We ran r2SCAN on tetragonal BiAl2S4 in P4/nnc, tetragonal and found that its elastic constant (C11) is 55.5 GPa, its elastic constant (C12) is -2.5 GPa, its elastic constant (C13) is 8.4 GPa, its elastic constant (C33) is 103 GPa, its elastic constant (C44) is 18.2 GPa and its elastic constant (C66) is 11.9 GPa. We ran r2SCAN on orthorhombic Sm3Co6Sn5 in Immm, orthorhombic and found that its mean Bader basin volume (Sm) is 18.9 Å³, its mean Bader basin volume (Co) is 14.9 Å³ and its mean Bader basin volume (Sn) is 24.2 Å³. When triclinic C15H13IN2OS in P-1, triclinic is calculated with r²SCAN+rVV10, the energy above hull is 216 meV/atom, the cohesive energy is 5.00 eV/atom, the density is 1.85 g/cm³ and the formation energy with spin-orbit coupling is -0.065 eV/atom. When tetragonal Cs2MgBr4 in I4/mmm, tetragonal is calculated with r²SCAN+rVV10, the electron density of states mass is 0.38 m_e, the effective density of conduction states at 300 K is 5.8e+18 per cm³, the distance to the next conduction band is 0.95 eV, the hole mass is 2.4 m_e, the hole density of states mass is 4.2 m_e and the effective density of valence states at 300 K is 2.2e+20 per cm³. We ran r²SCAN+rVV10 on trigonal Cs2ThCl6 in P-3m1, trigonal and found that its mean Bader basin volume (Cs) is 37.6 Å³, its mean Bader basin volume (Th) is 19.9 Å³ and its mean Bader basin volume (Cl) is 33.2 Å³. We ran PET-OMat-S (machine-learned potential) on tetragonal ZrTa3Nb4 in P4/mmm, tetragonal and found that its formation energy is 0.04 eV/atom. When Rb3TaTe2S2 in Fmm2 is calculated with r²SCAN+rVV10, the field gradient Vzz (S) is -1.76 ×10²¹ V/m², the field gradient's asymmetry (S) is 0.66, the quadrupole coupling size (S) is 2.95 MHz and the highest NQR line (S) is 1.58 MHz. We ran RPA+ on r²SCAN's orbitals on interstitial Pt diffusion in 4H-carborundum (net charge 0) (remark: this method missed its lab check) and found that its migration barrier (within the (0 0 1) plane) is 0.87 eV. When hexagonal HfSn2 in P6/mmm, hexagonal is calculated with r²SCAN+rVV10, the formation energy is 0.04 eV/atom. We ran r²SCAN+U on monoclinic Na2Fe(CO3)(SO4) in P21/m, monoclinic and found that its Neel temperature is 3.0 K, its mean field temperature is 9.5 K, its Curie Weiss temperature is -10 K and its magnon bandwidth is 1.3 meV. When inverse Heusler Fe2CoGe is calculated with r2SCAN, the electrons per atom (filled shells, Fe 3d) is 6.8, the band centre from the Fermi level (filled shells, Fe 3d) is -2.56 eV, the electrons per atom (filled shells, Co 3d) is 7.9, the band centre from the Fermi level (filled shells, Co 3d) is -2.25 eV, the electrons per atom (filled shells, Ge 4s) is 1.4 and the band centre from the Fermi level (filled shells, Ge 4s) is -10.21 eV. When cubic La21Mn8Si7C12 in Fm-3m, cubic is calculated with r2SCAN, the electrons per atom (filled shells, La 5d) is 2.0, the band centre from the Fermi level (filled shells, La 5d) is -2.09 eV, the electrons per atom (filled shells, La 4f) is 0.2, the band centre from the Fermi level (filled shells, La 4f) is -1.61 eV, the electrons per atom (filled shells, Mn 3d) is 5.7 and the band centre from the Fermi level (filled shells, Mn 3d) is -2.62 eV. When a NbH2/AlGaN2(000-1) Schottky contact is calculated with r²SCAN with HSE06 band edges (remark: this method failed its lab check), the electron barrier is 2.38 eV and the hole barrier is 1.80 eV. When monoclinic EuSnF7 in P21, monoclinic (at 300 K) is calculated with r2SCAN, the median free path (heat carriers) is 1.2 nm, the median speed (heat carriers) is 1.8 km/s and the median lifetime (heat carriers) is 0.74 ps. We ran r2SCAN on monoclinic SrAg2RhF8 in P2/m, monoclinic and found that its Curie temperature is 92 K, its mean field temperature is 125 K, its Curie Weiss temperature is 125 K and its magnon bandwidth is 115 meV. We ran PBE0 on tetragonal tungsten tetrachloride oxide (WOCl4) in I4, tetragonal and found that its volume is 30.7 Å³/atom. Experimentally, WOCl4 (I4) has a volume of 23.94 Å³/atom (diffraction). When monoclinic ordered Rb0.5K1.5CdSn in Pm, monoclinic is calculated with r2SCAN, the energy above hull is 3 meV/atom, the cohesive energy is 1.78 eV/atom, the density is 3.55 g/cm³ and the formation energy with spin-orbit coupling is -0.288 eV/atom. We ran PBEsol on Sc2SbSe in P4/mmm and found that its lowest optical phonon at the zone centre (negative if imaginary) is 62.05 cm⁻¹. We ran r²SCAN+rVV10 on LiTl2MgCl5 in Cmc21 and found that its quadrupole coupling size (Mg) is 3.11 MHz and its highest NQR line (Mg) is 0.830 MHz. When triclinic C22H40N2O4 in P-1, triclinic is calculated with r²SCAN+rVV10, the electrons per atom (filled shells, N 2p) is 3.6 and the band centre from the valence band top (filled shells, N 2p) is -4.12 eV. When hexagonal HfCoGe in P-62m, hexagonal is calculated with PBEsol, the volume is 14.7 Å³/atom. We ran r²SCAN+rVV10 on Fm-3m LuS(100) on Fm-3m NaCl(100), fit 2 (remark: this method failed a lab check: work of separation) and found that its work of separation is 0.310 J/m². When orthorhombic Ba2LaAlS5 in Cmc21, orthorhombic is calculated with r²SCAN+rVV10, the highest phonon frequency is 504 cm-1, the highest longitudinal phonon frequency at gamma is 504 cm-1, the mean phonon frequency is 185 cm-1, the Debye temperature of the mean phonon frequency is 355 K, the widest phonon gap is 54 cm-1 and the zero point energy is 34.4 meV/atom. When orthorhombic CaMgHf2O6 in Imm2, orthorhombic is calculated with PBEsol, the static dielectric constant is 30.4. When Ni3V2O8 in P4332 is calculated with HSE06, the volume is 10.7 Å³/atom. Experimentally, Ni3V2O8 (Cmce) has a volume of 10.65 Å³/atom (diffraction). We ran r²SCAN+rVV10 with HSE06 band edges on a N-for-Si substitution in trigonal Tb2SiCl2 in P-3m1, trigonal (remark: 4f levels left out) and found that its transition level above valence band (+1/0) is 0.18 eV and its transition level below conduction band (+1/0) is 0.01 eV. We ran r²SCAN+rVV10 on orthorhombic ordered Rb0.5Na0.5TaO3 in Amm2, orthorhombic and found that its electron effective mass is 0.42 m_e. We ran r2SCAN on monoclinic BiCdS2Br in C2/m, monoclinic and found that its energy above hull is 0.0 meV/atom, its cohesive energy is 2.83 eV/atom, its density is 6.08 g/cm³ and its formation energy with spin-orbit coupling is -0.651 eV/atom. When MgPt3 in Pm-3m is calculated with r2SCAN, the superconducting gap is 0.17 meV, the gap spread is 52 %, the London penetration depth is 36 nm, the coherence length is 430 nm, the Sommerfeld coefficient with phonon enhancement is 14 mJ/(K² mol of formula units) and the states of both spins at Fermi level is 0.96 per eV per atom. We ran HSE06 with spin–orbit coupling on p-type carriers in cubic Cs2RbBiF6 in Fm-3m, cubic and found that its Seebeck coefficient at 900 K (doping 1e+18 per cm³) is 766 μV/K, its Seebeck coefficient at 900 K (doping 1e+19 per cm³) is 568 μV/K, its Seebeck coefficient at 900 K (doping 1e+20 per cm³) is 369 μV/K and its Seebeck coefficient at 900 K (doping 1e+21 per cm³) is 165 μV/K. When Ag3LaAs2 in P-3m1 is calculated with r2SCAN, the formation energy is -0.59 eV/atom. When orthorhombic V2Ni3Pd in Pmm2, orthorhombic is calculated with r2SCAN, the calculated band gap is 0.00 eV.